Formula, Space group, Case, Theory, Result, experiment
BiCdSb, "P3m1, trigonal", -, r²SCAN+rVV10, "abs. cross section per particle volume (small sphere in water, 400–700 nm) 8.3 μm²/μm³; abs. cross section per particle volume (small sphere in water, 700–1350 nm) 1.9 μm²/μm³", -
C11H11N3O3, P21, -, r²SCAN with spin–orbit coupling, valence-band spin-splitting energy 0.00 meV; spin-orbit-induced spin splitting in the conduction band 0.00 meV, -
AlRu9, "P-6m2, hexagonal", -1% isotropic strain within the (11-20) plane, r2SCAN, atomic volume 13.4 Å³ per atom, -
α-lead(II) oxide, -, under uniaxial strain of +2% in the [110] direction, LDA, atomic volume 18.9 Å³ per atom, "unstrained PbO (P4/nmm): volume = 19.68 Å³/atom (77 K, diffraction)"